Computed values

rhombohedral UAs in #166 by PBEsol => minority-spin electron-phonon coupling constant λ 0.21, minority-spin transport electron-phonon coupling constant 0.21
monoclinic In5Bi2Te in #8 by r2SCAN+rVV10 => In 5s partial density of states at the Fermi level per eV per In atom 0.14, In 5p partial density of states at the Fermi level per eV per In atom 0.28, Bi 6s partial density of states at the Fermi level per eV per Bi atom 0.044, Bi 6p partial density of states at the Fermi level per eV per Bi atom 0.47, Te 5s partial density of states at the Fermi level per eV per Te atom 0.031, Te 5p partial density of states at the Fermi level per eV per Te atom 0.21
kotulskite (PdTe) in P63/mmc, -1.2% uniaxial strain along [1-100] by r2SCAN => V/N 22 Å³ per atom [expt.: unstrained PdTe (P63/mmc): volume = 21.17 Å³/atom (diffraction)]
orthorhombic Al3As2Sb in #31 by PET-OMAD-S+D3(BJ) (machine-learned potential) => θ_D from the mean sound velocity 323.5 K
trigonal RbFeO6I in #149, external pressure of 5 GPa by HSE06 => computed E_gap 3.1 eV
monoclinic Tl5SrTiVS8 (0 0 1) in #4 by r2SCAN+rVV10 => surface formation energy 0.3 J/m^2
tetragonal RbKCdO2 in #107 by r2SCAN => energy above the convex hull 61 meV per atom, cohesive energy of the solid 2.88 eV per atom, mass per unit volume 3.91 g cm⁻³
cubic Sc2IrZn in #225, recoil-free γ-ray resonance absorption by iridium-193 by r2SCAN => iridium isomer shift referenced to metallic iridium 1.89 mm/s, Mössbauer quadrupole splitting of iridium 0.00 mm/s
monoclinic InSb2Se4Br in #12 by r2SCAN+rVV10 => elastic modulus c44 13.9 GPa, elastic modulus c55 18.4 GPa, elastic modulus c66 28.7 GPa, elastic modulus c15 10.9 GPa, elastic modulus c25 7.0 GPa, elastic modulus c35 -1.3 GPa
Pt6SiGe3 in C2/m, +1.6% uniaxial strain along [100] by PBEsol => frequency of the lowest Γ-point optical mode (negative values denote imaginary frequencies) 53.57 1/cm
Tl5At2Cl3 in C2/m by r2SCAN+rVV10 => formation enthalpy -0.9 eV per atom
monoclinic Hf2PtAu6 in #12 by r2SCAN => electric field gradient asymmetry η at the hafnium nucleus 0.42
orthorhombic LiSH in #40 by r2SCAN => energy above the convex hull 0.0 meV per atom, cohesive energy of the solid 3.16 eV per atom, mass per unit volume 1.41 g cm⁻³ [expt.: LiSH (P42/mmc): density = 1.38 g/cm³]
tetragonal ordered Mg0.5Zn0.5Au3 in #123 by r2SCAN => G 21.8 GPa, tensile modulus 62.2 GPa, ν 0.42, mass per unit volume 15.5 g cm⁻³, B 136 GPa, elastic anisotropy index Aᵁ 0.69
monoclinic FeRuIr3 in #12 by r2SCAN => V_zz(Fe) -1.55 ×10²¹ V/m², electric field gradient asymmetry η at the iron nucleus 0.81, V_zz(Ru) 0.95 ×10²¹ V/m², absolute value of the nuclear quadrupole coupling constant of ruthenium 10.6 MHz, Ru NQR frequency ν_NQR (highest line) 3.17 MHz
monoclinic CuCmS2 in #14 by r2SCAN shifted to the HSE06 gap => computed offset of the absorption onset above the band gap 0.04 eV, direct absorption edge (α = 10 μm⁻¹) 2.74 eV, optical absorption coefficient for vertical transitions at a wavelength of 589 nm 0.00 per μm, η_max of an ideal 0.5 μm thick solar cell (direct transitions only) 17.3 %